| Crystal | Space group | Case | Functional | Remark | Volume [Å³ per atom] | measured |
|---|---|---|---|---|---|---|
| stannite copper zinc silicon sulfide | I-42m, No. 121 | (110)-plane biaxial strain: +0.8% | HSE06 | - | 18.4 | unstrained Cu2ZnSiS4 (Pmn21): volume 18.26 Å³/atom (296 K, diffraction) |
| Ga12Pt7Ba2 | P-6, No. 174 | - | r2SCAN | - | 18.1 | - |
| Al4In3SbAs6 | Cm, No. 8 | - | HSEsol | - | 25.3 | - |
| CuLi3Te2 | Ibam, No. 72 | - | r2SCAN | - | 20.8 | - |
| InAlB2O6 | R-3, No. 148 | - | r2SCAN | - | 9.1 | - |
| MnSi15N32 | R-3, No. 148 | - | r2SCAN | - | 7.4 | - |
| La3GeSe6 | Cmc2_1, No. 36 | - | r2SCAN+rVV10 | - | 29.6 | - |
| Hf2WAl2Ga | C2/m | - | PBEsol | - | 17.0 | - |
| FeNi3 | P6_3/mmc, No. 194 | - | r2SCAN-L | - | 10.9 | FeNi3 (Pm-3m): volume 11.14 Å³/atom (diffraction) |
| Cd5STe3Se | P1, No. 1 | - | r2SCAN | - | 31.7 | - |
| Sn6Fe6Sc | P6/mmm, No. 191 | - | r2SCAN | - | 17.1 | - |
| CrTaHf | Imma, No. 74 | - | r2SCAN | - | 17.9 | - |
| Cr2CdC | Cm | spins up-up-down | LDA | doubtful | 11.7 | - |
| AmZnLaRaO5 | Fmmm, No. 69 | - | r2SCAN | - | 15.3 | - |
| LaTiPt2Zn | I-4m2 | - | HSE06 | - | 19.9 | - |
| Fe4NbSc | F-43m, No. 216 | - | r2SCAN+rVV10 | - | 13.9 | - |
| SnAlPt | F-43m, No. 216 | - | r2SCAN | - | 19.5 | - |
| AuIr2Mg3La3 | P-62m, No. 189 | - | r2SCAN | - | 23.2 | - |
| C12H10N4O2 | C2/c, No. 15 | - | r2SCAN+rVV10 | - | 9.2 | - |
| alpha-germanium monosulfide | - | - | r2SCAN | - | 22.1 | volume 20.54 Å³/atom (diffraction) |
| hexagonal zinc selenide | - | - | WC | - | 23.0 | volume 22.39 Å³/atom (diffraction) |
| Cd2At3Br | Pmm2 | - | r2SCAN+rVV10 | - | 40.6 | - |
| Ti4PdAg | Cmmm | - | LDA | - | 15.6 | - |
| Na2HfF6 | P-31m | - | MS-B86bl | - | 14.7 | - |
| ZnPt2La2 | Immm, No. 71 | - | r2SCAN | - | 22.8 | - |
| YMgSn2 | P4/mmm | - | r2SCAN | - | 24.6 | - |
| Nb2ZrZnO8 | P2, No. 3 | - | r2SCAN | - | 11.7 | - |
| MoHf4Si3 | I4/mcm, No. 140 | - | PBEsol | - | 16.9 | - |
| TbGeH2 | Cmcm, No. 63 | - | r2SCAN | - | 12.6 | - |
| HfSr6O8 | Fm-3m, No. 225 | - | r2SCAN+rVV10 | - | 17.1 | - |
| Zn8AgCu4 | I4/mmm, No. 139 | - | r2SCAN | - | 13.7 | - |
| CdZnMg3 | Imm2, No. 44 | pressure: 1.5 GPa | PET-OMat-S (machine-learned potential) | - | 20.7 | - |